PBEsol run on Se1 Ti2 [P4/nmm, #129] (remark: doubtful) finished: resistivity from phonons at 300 K (in the basal plane) = 56.31 μΩ cm, resistivity from phonons at 300 K (along c) = 119.3 μΩ cm, electron-phonon coupling constant λ = 0.267, electrons' mean free path at 300 K = 5.858 nm
r2SCAN+rVV10 run on Cs5Cr2S6 [P1] finished: energy above hull = 36 meV/atom, cohesive energy = 3.52 eV/atom, density = 3.65 g/cm³
r2SCAN+rVV10 run on Bi1 Pd2 Te3 [P-3m1, #164] finished: volume = 25.1 Å³/atom
r2SCAN run on F8 Hg1 Rb3 Tl3 [R-3m, #166] finished: electrons per atom (filled shells, Hg 5d) = 9.9, band centre from the valence band top (filled shells, Hg 5d) = -4.19 eV, electrons per atom (filled shells, F 2p) = 5.7, band centre from the valence band top (filled shells, F 2p) = -2.13 eV
HSE06 run on ZrSiO4 [I41/amd], vacancy of Si next to interstitial H (remark: the host may rearrange around v_Si–H_i(0)) finished: transition level above valence band (0/-3) = 2.54 eV, transition level below conduction band (0/-3) = 3.91 eV
r2SCAN+rVV10 run on hexagonal Mg(0001)/cubic MgPd(110) interface finished: work of separation = 1.87 J/m², shortest distance across = 2.57 Å, contact potential = -0.379 eV
B3LYP run on beta-NaFeO2-type lithium selenogallate, geometry optimized with r2SCAN finished: computed band gap = 3.48 eV; vs experiment: band gap = 3.13 eV (295 K, optical transmittance)
r2SCAN+rVV10 run on SrLa3Sb3 [P213] finished: states at the Fermi level per eV per atom of its element (Sr 4d) = 0.44, states at the Fermi level per eV per atom of its element (La 5d) = 1.04, states at the Fermi level per eV per atom of its element (La 4f) = 0.11, states at the Fermi level per eV per atom of its element (Sb 5s) = 0.007, states at the Fermi level per eV per atom of its element (Sb 5p) = 0.11
r2SCAN+rVV10 run on hexagonal WN(0001)/α-GaF3(0001) interface (remark: this method failed a lab check: work of separation) finished: work of separation = 1.94 J/m²
GW (G0W0@r2SCAN) run on Bi3 Nb1 O7 [C2221, #20], +1.6% (010) biaxial strain finished: computed band gap = 2.92 eV
r2SCAN+rVV10 run on FrAmTe2 [R-3m] finished: sizes of spin moments (with spin-orbit coupling, Am) = 6.01 μB, sizes of spin moments (with spin-orbit coupling, Te) = 0.14 μB, net spin moment (with spin-orbit coupling) = 5.90 μB per formula unit
PET-OMat-S (machine-learned potential) run on Au3 In1 Ni2 [P-6m2, #187] finished: lowest optical phonon at the zone centre (negative if imaginary) = 36.10 cm⁻¹
HSE06 run on zinc-blende gallium(III) antimonide, Be on the Ga site complexed with Be on the Ga site (remark: shallow levels aren't counted) finished: only stable charge = -2 e
r2SCAN with HSE06 band edges run on erbium orthophosphate [I41/amd, #141], native O interstitial finished: unpaired electrons (charge +1) = 1, unpaired electrons (charge 0) = 0.00, unpaired electrons (charge -1) = 1, unpaired electrons (charge -2) = 0.00
HSE06 + SOC run on BaMg2Pb2 [P4/nmm], electrons finished: highest power factor over relaxation time (900 K) = 46 ×10¹⁰ W/(m K² s)
r2SCAN run on BeCdGe2P4 [I-4], self-trapped hole (remark: no self-trapped carrier was found) finished: trapping energy = 0.00 eV